DFT results

| crystal | space group | case | functional | remark | formation energy per atom [eV atom⁻¹] | measured |
|---|---|---|---|---|---|---|
| NaAlS2 | #122 | - | GGA-PBEsol | - | -1.22 | - |
| PdGeSe4 | #10 | - | r²SCAN+rVV10 | - | -0.27 | - |
| Heusler TiCo2Sn | Fm-3m | - | r²SCAN | - | -0.39 | formation enthalpy = -154 kJ/mol (powder, 298 K, high-temperature direct synthesis calorimetry) |
| Y2Ti2Si3 | #11 | - | r²SCAN | - | -0.58 | - |
| ordered GdNi4Si0.5Ge0.5 | #71 | - | HSE | doubtful: it includes the strain energy of another functional's geometry | -0.50 | - |
| K2Sn2S5 | C2/c | - | SCAN | - | -0.89 | - |
| CaOsPtSi2 | #119 | - | r²SCAN | - | -0.84 | - |
| Ti2Zn2NiCuAl2 | #115 | - | SevenNet-l3i5 (machine-learned potential) | - | -0.31 | - |
| SrLaSbS | #160 | - | SevenNet-0 (machine-learned potential) | - | -1.62 | - |
| Fe14CoPb | #65 | - | GGA-PBEsol | - | 0.15 | - |
| PuGaSn | #191 | 1/1 superlattice | vdW-DF-cx | doubtful: it includes the strain energy of another functional's geometry | -0.35 | - |
| scheelite-type calcium molybdate | #88 | - | r²SCAN | - | -2.75 | formation enthalpy = -1546 kJ/mol (tetragonal, 298 K) |